Calculated properties

Task: estimate the DFT-r2SCAN result for fcc Ru.
Answer: modulus of rigidity 197 GPa and Young's modulus (Y) 494 GPa
In experiments on Ru (P63/mmc), the shear modulus is 191.1 GPa (single crystal, Hill average of measured single-crystal constants) and the Young's modulus is 422 GPa (annealed).

Task: estimate the DFT-HSE06 result for BaNa$_{2}$GeSSe$_{3}$ [P1].
Answer: formation enthalpy -1.26 eV per atom

Task: estimate the r2SCAN+rVV10 result for K2ScNpSe4 [P2/m].
Answer: principal EFG component V$_{zz}$ at the Sc site 0.75 ×10²¹ V/m², quadrupole asymmetry parameter for scandium 0.61, Sc quadrupolar coupling constant C$_{Q}$ (absolute value) 3.97 MHz and max. NQR freq. (Sc) 0.817 MHz

Q: What does DFT-r2SCAN give for CaMg$_{7}$Al$_{5}$ [Imm2] (remark: metallic, and in good metals electrons carry most of the heat)?
A: The Pugh's ratio B/G is 1.71, the longitudinal sound velocity v$_{L}$ is 6.59 km/s, the shear-wave speed c$_{s}$ is 3.77 km/s, the average elastic wave velocity v$_{m}$ is 4.19 km/s, the Debye characteristic temperature is 453 K and the theoretical minimum κ$_{L}$ is 1.0 W/mK.

Q: What does DFT-r2SCAN give for Ca$_{4}$Ga$_{3}$Al [Pmm2] (remark: metallic, and in good metals electrons carry most of the heat)?
A: The Pugh's ratio B/G is 1.40, the longitudinal sound velocity v$_{L}$ is 4.82 km/s, the shear-wave speed c$_{s}$ is 2.92 km/s, the average elastic wave velocity v$_{m}$ is 3.23 km/s, the Debye characteristic temperature is 323 K and the theoretical minimum κ$_{L}$ is 0.67 W/mK.

Q: What does DFT-r2SCAN give for SmAsSe [P4/nmm]?
A: The CIELAB lightness is 69, the color coordinate a* is 13, the CIELAB yellow-blue coordinate b* is 27 and the CIELAB chroma C* is 30.

Q: What does DFT-r2SCAN give for TiNbVAl [F-43m]?
A: The abs. cross section per particle volume (small sphere in water, 400–700 nm) is 9.4 μm²/μm³ and the abs. cross section per particle volume (small sphere in water, 700–1350 nm) is 2.9 μm²/μm³.

Task: estimate the DFT-r2SCAN result for SrLaNi4 [F-43m].
Answer: minimum Ni–Ni interatomic distance 2.58 Å, nearest-neighbour bond length d(La–Ni) 3.03 Å and nearest-neighbour bond length d(Sr–Ni) 3.03 Å

Task: estimate the DFT-PBEsol result for MgGeO$_{3}$ [R32].
Answer: static relative permittivity 11.4
In the lab, MgGeO3 (Pbca) shows a static permittivity of 6.8 (polycrystal, microwave dielectric measurement).

Task: estimate the DFT-r2SCAN result for Ba$_{3}$Zn$_{3}$N$_{4}$ [C2/m].
Answer: mass density 5.97 g/cm^3, energy above the convex hull of competing phases 143 meV atom⁻¹ and energy of cohesion 3.37 eV per atom

Task: estimate the DFT-r2SCAN result for Cd$_{4}$BeS$_{5}$ [I-4].
Answer: mean phonon frequency ⟨ω⟩ for Cd atoms 100 1/cm, mean phonon frequency ⟨ω⟩ for Be atoms 449 1/cm and mean phonon frequency ⟨ω⟩ for S atoms 256 1/cm

Task: estimate the PBEsol+DMFT result for CrRh [Pmma].
Answer: long-time d-shell moment in the paramagnet (maximum over sites) 0.566 μB, largest instantaneous d-shell magnetic moment 2.194 μB and mass enhancement m*/m 1.482

Task: estimate the DFT-r2SCAN result for NH$_{4}$CuF$_{3}$ [Pna2$_{1}$].
Answer: mass density 3.29 g/cm^3, energy above the convex hull of competing phases -2 meV atom⁻¹ and energy of cohesion 3.55 eV per atom

Task: estimate the r2SCAN shifted to the HSE06 gap + SOC result for Ac$_{2}$SnAt$_{2}$ [R-3m].
Answer: index of refraction at 589 nm for light polarized perpendicular to the c-axis 2.46 and refractive index at 589 nm for light polarized along c 3.31

Task: estimate the r2SCAN+rVV10 result for La$_{6}$IrSe$_{3}$S$_{2}$ [C2/m].
Answer: abs. cross section per particle volume (small sphere in water, 400–700 nm) 16 μm²/μm³ and abs. cross section per particle volume (small sphere in water, 700–1350 nm) 18 μm²/μm³

Q: What does r2SCAN and r2SCAN+rVV10 give for MgIn$_{2}$Te$_{4}$ [I-4]?
A: The n$_{o}$ is 2.734 and the refractive index for polarisation parallel to the c-axis is 2.765.

Q: What does Boltzmann equation in PET-MAD, on a structure that the potential relaxed and DFT didn't, with Ga's mass set to 92.9 give for GaAlO$_{3}$ [C2/m] (temperature: 300, mass of: Ga, mass: 92.9)?
A: The average lattice thermal conductivity at 300 K from the Boltzmann transport equation (machine-learned potential, mass of one element changed) is 18.07 W/mK, the κ$_{L}$ along the highest-κ$_{L}$ direction with one element's mass modified (BTE, MLIP, 300 K) is 22.93 W/mK, the phonon thermal conductivity κ$_{ph}$ in the lowest-κ direction at 300 K, from the Boltzmann equation with an ML potential and a modified mass for one element is 12.22 W/mK, the κ$_{L}$,max/κ$_{L}$,min at 300 K with the mass of one element altered (MLIP, BTE) is 1.88, the average κ$_{L}$ at 300 K without isotope scattering (MLIP, BTE, one element's mass altered) is 18.22 W/mK and the MLIP-BTE average phonon linewidth normalized by frequency at 300 K with mass substitution on one element is 1.39 %.

Task: estimate the SevenNet-0 (machine-learned potential) result for Pb$_{2}$CdS$_{3}$ [I4/mmm] (under biaxial strain of +0.5% in the (110) plane).
Answer: volume 25.7 Å^3/atom

Task: estimate the DFT-HSE06 result for SrGa$_{2}$P$_{2}$ [R-3m].
Answer: softest optical mode frequency at q = 0 (negative if unstable) 86.84 1/cm

Task: estimate the DFT-r2SCAN result for MnCrF$_{5}$ [C2/c].
Answer: largest on-site spin moment 4.598 μB

Q: What does DFT-r2SCAN give for La$_{2}$O$_{2}$S [P6$_{3}$/mmc] (T = 600 K)?
A: The 50% quantile of the κ$_{L}$-weighted phonon frequency distribution is 60 1/cm and the 90% quantile of the κ$_{L}$-weighted phonon frequency distribution is 137 1/cm.

Q: What does DFT-r2SCAN give for TiTe [P6$_{3}$/mmc]?
A: The theoretical band gap E$_{g}$ is 0.00 eV.

Task: estimate the DFT-r2SCAN result for BaMnNiAs$_{2}$ [I-4m2] (spin spiral, turn angle 120°).
Answer: near-Fermi-level density of states (DOS, window half-width ≈ 0.4 eV) 0.512 states/eV per atom and largest on-site spin moment 3.583 μB

Q: What does DFT-r2SCAN give for Mg5HgO6 [P2/m] (remark: without LO-TO splitting)?
A: The highest optical phonon frequency at Γ is 635 1/cm.